Simulation summary

Within HSE06+D3(BJ), 1T-TiSe2 (uniaxial [1-100] strain of -1.2%) is found to have a calculated VBM–CBM gap of 0.00 eV. Measurements on unstrained TiSe2 (P-3m1) find a band gap of 0.07 eV.

Within HSE06, SnMnSb (Fddd) is found to have a calculated VBM–CBM gap of 0.00 eV.

Within HSE06, C6H24Ba2N2NiO24 (P-1) is found to have a calculated VBM–CBM gap of 4.91 eV.

Within r²SCAN, LaMg2PtSn (I4mm) is found to have a calculated VBM–CBM gap of 0.00 eV.